Computed values

compound	symmetry	system	theory	remark	static k value	expt.
CdZn2Te3	Cc	+1.5% biaxial strain in the (001) plane, other dimensions held	DFT (PBEsol)	doubtful	12	-
Be4Si3CN8	C2	-1.2% uniaxial strain along [001]	DFT (PBEsol)	-	9	-
Mo2Cs3I9	#194	-	r2SCAN+U+rVV10 and HSE06	-	7	-
CsK2ScP2O8	P-3m1	-1.2% uniaxial strain along [11-20]	DFT (PBEsol)	-	10	-
stibiocolumbite (NbSbO4)	-	-	r2SCAN+D4	-	65	-
orthorhombic GaLaO3	#62	-	r2SCAN0	-	25	static permittivity 27 (by microwave measurement, on a polycrystal)
P2Te3O11	#14	-	DFT (r2SCAN)	-	15	-
sodalite-type Al6Ca4O12S	#217	-	DFT (r2SCAN)	-	7	-
Sr2BaAs2	#164	-	DFT (PBEsol)	-	17	-
CdBeSi2As4	#82	-	r2SCANh	-	12	-
SnInCo3S2	#166	-	DFT (r2SCAN)	-	52	-
Cd2MgS2Te	I-4m2	-	DFT (PBEsol)	doubtful	10	-
BeS2	#205	-	N12	-	18	-
NbAlSr2O6	#87	-1.2% [110] uniaxial strain	DFT (PBEsol)	-	26	unstrained SrAl0.5Nb0.5O3 (alloy, cubic perovskite, Fm-3m): static permittivity 18.7 (90 K, at 10 kHz)
dolomite-type SrSnB2O6	-	-	DFT (r2SCAN)	-	9	-
VZn2N3	#36	-	DFT (r2SCAN)	-	16	-
Y5Co2O12	P1	-	r2SCAN+U and HSE06	-	16	-
CdMg3S4	#166	-	HSEsol	-	17	-
As2SO6	#18	-	r2SCAN and r2SCAN+rVV10	-	10	-
TaRb2CsPo4	#121	-	r2SCAN+D3(BJ)	-	9	-
BiBaK	#216	-	SOGGA	doubtful	10	-
NiBaF6	#166	+1% [1-100] uniaxial strain	DFT (r2SCAN)	-	8	-
MnZn4Te4Se	#82	-	r2SCAN+rVV10 and PBEsol+U	-	11	-
ZnCa2F6	#14	-	DFT (r2SCAN)	-	7	-
BaCuSe2O6	#31	-	r2SCAN and HSE06	-	9	-
Al2Se3	#9	-	DFT (r2SCAN)	-	8	-
K2C2O4·H2O	#15	-	DFT (r2SCAN)	-	5	-
Ga2MgGeN4	#121	-	DFT (r2SCAN)	-	9	-
SrCaCoP2O8	#2	-	PBEsol+U	-	10	-
KRhO2	P-3m1	-	r2SCAN+D3(BJ)-ATM	-	10	-
ScLuAs2O8	#119	under +3% shear between [001] and [100]	DFT (r2SCAN)	-	12	-
ScSnF7	P21	-	DFT (r2SCAN)	-	8	-